Simulation summary

Experiment gives NbSi2 (P6222) a volume of 14.60 Å³/atom (diffraction). C40 niobium disilicide (P6$_2$22) was studied in rVV10, where its mean atomic volume equals 14.9 Å^3/atom.
F-43m CdTe(110) on Fm-3m Mg2Sn(110) was studied in r2SCAN+rVV10, where its interface separation energy equals 1.06 J m⁻², its d$_{min}$ (film–substrate) equals 2.80 Å and its interface dipole equals 0.160 eV.